Simulation summary

DFT (r2SCAN) run on Au3Cu (Pm-3m) finished: modulus of elasticity in shear = 27.9 GPa, Young modulus = 79.0 GPa, transverse contraction ratio = 0.41, mass per unit volume = 16.9 g cm⁻³, modulus of hydrostatic compression = 154 GPa, universal elastic anisotropy (AU) = 0.75
DFT (r2SCAN) run on AgSiP (R3m) finished: modulus of elasticity in shear = 32.6 GPa, Young modulus = 85.3 GPa, transverse contraction ratio = 0.31, mass per unit volume = 4.47 g cm⁻³, modulus of hydrostatic compression = 70.3 GPa, universal elastic anisotropy (AU) = 6.0
r2SCAN+rVV10 run on PdPt2Se6 (P-31m) finished: modulus of elasticity in shear = 33.2 GPa, Young modulus = 83.5 GPa, transverse contraction ratio = 0.26, mass per unit volume = 8.77 g cm⁻³, modulus of hydrostatic compression = 41.1 GPa, universal elastic anisotropy (AU) = 3.6
DFT (r2SCAN) run on Zn4Mg2Ba3 (C2/m) finished: modulus of elasticity in shear = 8.4 GPa, Young modulus = 22.7 GPa, transverse contraction ratio = 0.35, mass per unit volume = 4.36 g cm⁻³, modulus of hydrostatic compression = 23.5 GPa, universal elastic anisotropy (AU) = 3.2
DFT (r2SCAN) run on rock-salt ZnSe finished: modulus of elasticity in shear = 41 GPa, Young modulus = 105 GPa; vs measured: ZnSe (F-43m): shear modulus 29.1 GPa, Young's modulus 70.3 GPa (polycrystal, CVD)
DFT (r2SCAN) run on bodieite (Bi2SO10Te2) finished: modulus of elasticity in shear = 23.1 GPa, Young modulus = 58.1 GPa, transverse contraction ratio = 0.26, mass per unit volume = 6.41 g cm⁻³, modulus of hydrostatic compression = 38.1 GPa, universal elastic anisotropy (AU) = 1.8
DFT (r2SCAN) run on FeMn3 (P4/mmm) finished: modulus of elasticity in shear = 73.6 GPa, Young modulus = 173 GPa, transverse contraction ratio = 0.18, mass per unit volume = 6.70 g cm⁻³, modulus of hydrostatic compression = 88.8 GPa, universal elastic anisotropy (AU) = 1.1
DFT (r2SCAN) run on Zn2Pt2CaBa (P-3m1) finished: modulus of elasticity in shear = 23.8 GPa, Young modulus = 63.5 GPa, transverse contraction ratio = 0.34, mass per unit volume = 8.36 g cm⁻³, modulus of hydrostatic compression = 58.4 GPa, universal elastic anisotropy (AU) = 0.56
DFT (r2SCAN) run on TiPS (Immm) finished: modulus of elasticity in shear = 92.0 GPa, Young modulus = 222 GPa, transverse contraction ratio = 0.21, mass per unit volume = 3.97 g cm⁻³, modulus of hydrostatic compression = 124 GPa, universal elastic anisotropy (AU) = 0.31
DFT (r2SCAN) run on MnZn2PN4 (I-42m) finished: modulus of elasticity in shear = 93.8 GPa, Young modulus = 241 GPa, transverse contraction ratio = 0.29, mass per unit volume = 5.30 g cm⁻³, modulus of hydrostatic compression = 187 GPa, universal elastic anisotropy (AU) = 0.47
DFT (r2SCAN) run on VRh3Al2 (P4/mmm) finished: modulus of elasticity in shear = 111 GPa, Young modulus = 285 GPa, transverse contraction ratio = 0.28, mass per unit volume = 8.55 g cm⁻³, modulus of hydrostatic compression = 214 GPa, universal elastic anisotropy (AU) = 0.59
r2SCAN+U run on C2/c FeSiO3 clinopyroxene finished: modulus of elasticity in shear = 40 GPa, Young modulus = 104 GPa; vs measured: FeSiO3 (ferrosilite): shear modulus 52 GPa (298 K, polycrystalline average)
DFT (r2SCAN) run on AlScZn2O5 (P63/mmc) finished: modulus of elasticity in shear = 65 GPa, Young modulus = 174 GPa
r2SCAN+U run on LiNbO3-type InFeO3 finished: modulus of elasticity in shear = 78 GPa, Young modulus = 206 GPa
DFT (r2SCAN) run on Ni4Fe (P4/mmm) finished: modulus of elasticity in shear = 104 GPa, Young modulus = 269 GPa
DFT (r2SCAN) run on AuMgYb (Pnma) finished: modulus of elasticity in shear = 25.7 GPa, Young modulus = 67.7 GPa, transverse contraction ratio = 0.32, mass per unit volume = 9.60 g cm⁻³, modulus of hydrostatic compression = 62.0 GPa, universal elastic anisotropy (AU) = 0.64
DFT (r2SCAN) run on Ir2MgSc (Fm-3m) finished: modulus of elasticity in shear = 81.0 GPa, Young modulus = 210 GPa, transverse contraction ratio = 0.29, mass per unit volume = 12 g cm⁻³, modulus of hydrostatic compression = 169 GPa, universal elastic anisotropy (AU) = 0.15
DFT (r2SCAN) run on Ga2Au2MgY (P-3m1) finished: modulus of elasticity in shear = 38.0 GPa, Young modulus = 100 GPa, transverse contraction ratio = 0.32, mass per unit volume = 9.30 g cm⁻³, modulus of hydrostatic compression = 87.4 GPa, universal elastic anisotropy (AU) = 0.44
DFT (r2SCAN) run on zircon-type ScPO4 finished: modulus of elasticity in shear = 88 GPa, Young modulus = 226 GPa
DFT (r2SCAN) run on Rh2Y3Si4 (C2/m) finished: modulus of elasticity in shear = 64.7 GPa, Young modulus = 164 GPa, transverse contraction ratio = 0.26, mass per unit volume = 5.77 g cm⁻³, modulus of hydrostatic compression = 115 GPa, universal elastic anisotropy (AU) = 0.66
DFT (r2SCAN) run on In7Au4Mg3 (C2/m) finished: modulus of elasticity in shear = 14.0 GPa, Young modulus = 39.0 GPa, transverse contraction ratio = 0.39, mass per unit volume = 8.88 g cm⁻³, modulus of hydrostatic compression = 57.2 GPa, universal elastic anisotropy (AU) = 0.58
DFT (r2SCAN) run on Pt6AuGa (P4/mmm) finished: modulus of elasticity in shear = 42.8 GPa, Young modulus = 121 GPa, transverse contraction ratio = 0.42, mass per unit volume = 19.4 g cm⁻³, modulus of hydrostatic compression = 239 GPa, universal elastic anisotropy (AU) = 1.2
DFT (r2SCAN) run on ordered Mg2Ge0.5Si0.5 (P4/mmm) finished: modulus of elasticity in shear = 50.4 GPa, Young modulus = 117 GPa, transverse contraction ratio = 0.16, mass per unit volume = 2.57 g cm⁻³, modulus of hydrostatic compression = 57.0 GPa, universal elastic anisotropy (AU) = 0.00
r2SCAN+rVV10 run on HfH2Te (R-3m) finished: modulus of elasticity in shear = 28 GPa, Young modulus = 71 GPa
DFT (PBEsol) run on NbBaCN (P4/nmm) finished: modulus of elasticity in shear = 38 GPa, Young modulus = 102 GPa
DFT (r2SCAN) run on PbZnP8 (P21/m) finished: modulus of elasticity in shear = 33 GPa, Young modulus = 80 GPa
DFT (r2SCAN) run on Hf3CS3 (P21/m) finished: modulus of elasticity in shear = 74.2 GPa, Young modulus = 178 GPa, transverse contraction ratio = 0.20, mass per unit volume = 8.64 g cm⁻³, modulus of hydrostatic compression = 97.2 GPa, universal elastic anisotropy (AU) = 0.24
DFT (PBEsol) run on ReB3 (P-6m2) finished: modulus of elasticity in shear = 243 GPa, Young modulus = 588 GPa
DFT (r2SCAN) run on Hf2Na5F13 (C2/m) finished: modulus of elasticity in shear = 24.1 GPa, Young modulus = 62.5 GPa, transverse contraction ratio = 0.30, mass per unit volume = 4.55 g cm⁻³, modulus of hydrostatic compression = 51.9 GPa, universal elastic anisotropy (AU) = 0.78
DFT (r2SCAN) run on Al6CrTi (P4/mmm) finished: modulus of elasticity in shear = 80.0 GPa, Young modulus = 193 GPa, transverse contraction ratio = 0.21, mass per unit volume = 3.57 g cm⁻³, modulus of hydrostatic compression = 110 GPa, universal elastic anisotropy (AU) = 0.08
DFT (r2SCAN) run on Sr2PdPtAl4 (Amm2) finished: modulus of elasticity in shear = 37.1 GPa, Young modulus = 92.4 GPa, transverse contraction ratio = 0.25, mass per unit volume = 5.41 g cm⁻³, modulus of hydrostatic compression = 57.8 GPa, universal elastic anisotropy (AU) = 0.71
r2SCAN+rVV10 run on C6H11N7O4 (P-1) finished: modulus of elasticity in shear = 10.5 GPa, Young modulus = 27.8 GPa, transverse contraction ratio = 0.33, mass per unit volume = 1.74 g cm⁻³, modulus of hydrostatic compression = 21.2 GPa, universal elastic anisotropy (AU) = 8.4